Calculated properties

With r²SCAN, we obtain for Si3C (P-4m2, no. 115) (remark: without LO-TO splitting) a highest-frequency Γ mode without LO–TO splitting of 630 cm⁻¹.
With r²SCAN, we obtain for AlN (P42/mnm) (-2% biaxial strain in the (110) plane) (remark: without LO-TO splitting) a highest-frequency Γ mode without LO–TO splitting of 868 cm⁻¹. As measured, AlN (F-43m) has a highest zone-centre phonon of 646 cm⁻¹ (film, infrared spectroscopic ellipsometry).
Calculations on RbInSe (Cmcm) (-1% uniaxial strain along [010]) with PBEsol (remark: without LO-TO splitting) yield a highest-frequency Γ mode without LO–TO splitting of 180 cm⁻¹.
With HSE06, we obtain for MgCd3O4 (P-43m) (remark: without LO-TO splitting) a highest-frequency Γ mode without LO–TO splitting of 506 cm⁻¹.
Calculations on spinel Y2CdSe4 (Fd-3m) with r2SCAN+rVV10 (remark: without LO-TO splitting) yield a highest-frequency Γ mode without LO–TO splitting of 238 cm⁻¹.
Calculations on BaCoSiO6 (P312, no. 149) (keeping the BaIrSiO6 lattice) with r²SCAN (remark: without LO-TO splitting) yield a highest-frequency Γ mode without LO–TO splitting of 695 cm⁻¹.
Calculations on TaNbTi (Imma, no. 74) (keeping the TaNbMn lattice) with HSE06 (remark: doubtful: it relaxed to a cell whose proportions differ from the given one's by over 8%; without LO-TO splitting) yield a highest-frequency Γ mode without LO–TO splitting of 383 cm⁻¹.
Calculations on C5H10ErNO8 (P21, no. 4) with r2SCAN+rVV10 (remark: without LO-TO splitting) yield a highest-frequency Γ mode without LO–TO splitting of 3258 cm⁻¹.